[measured] CeMgZn2 (Fm-3m, 16 atoms per cell, 295 K, diffraction): conventional cell volume = 348.3 Å³, or 21.77 Å³ per atom
[measured] SnS (Pnma, Z = 4, powder XRD): conventional cell volume = 193.5 Å³, or 24.19 Å³ per atom
[measured] YbF2 (fluorite, Fm-3m, Z = 4): conventional cell volume = 172.8 Å³, or 14.40 Å³ per atom
[measured] H7C6O3F (P212121, Z = 4, 150 K, diffraction): conventional cell volume = 587.9 Å³, or 8.65 Å³ per atom
[measured] Ba2YRuO6 (Fm-3m, 40 atoms per cell, 295 K, powder X-ray diffraction): conventional cell volume = 579.6 Å³, or 14.49 Å³ per atom
[measured] Co2FeSi (L2_1 full-Heusler, Fm-3m, Z = 4): conventional cell volume = 180.1 Å³, or 11.25 Å³ per atom
[measured] TiCoO3 (R-3, hexagonal axes, Z = 6, diffraction): conventional cell volume = 309.3 Å³, or 10.31 Å³ per atom
[measured] C12H20AuF6N4Sb (P-1, 44 atoms per cell, 200 K, diffraction): conventional cell volume = 463.2 Å³, or 10.53 Å³ per atom
[measured] Nb2Al (Nb2Al type, P42/mnm, 30 atoms per cell): conventional cell volume = 512.3 Å³, or 17.08 Å³ per atom
[measured] GePtSe (Pca21, 12 atoms per cell): conventional cell volume = 218.8 Å³, or 18.24 Å³ per atom
[measured] Cr (α cI2, Im-3m, 2 atoms per cell): conventional cell volume = 24 Å³, or 12.00 Å³ per atom
[measured] Na2Se (C1, Fm-3m, 12 atoms per cell): conventional cell volume = 314.3 Å³, or 26.19 Å³ per atom
[measured] ZrSiS (tetragonal layered, P4/nmm, Z = 2, powder XRD): conventional cell volume = 101.2 Å³, or 16.86 Å³ per atom
[measured] MnSn(BO3)2 (R-3, hexagonal axes, 30 atoms per cell, 300 K, powder X-ray diffraction): conventional cell volume = 301.5 Å³, or 10.05 Å³ per atom
[measured] LaNbO4 (C2/c, Z = 4, diffraction): conventional cell volume = 332.4 Å³, or 13.85 Å³ per atom
[measured] KMnF4 (P21/c, Z = 4, 293 K, diffraction): conventional cell volume = 339.5 Å³, or 14.15 Å³ per atom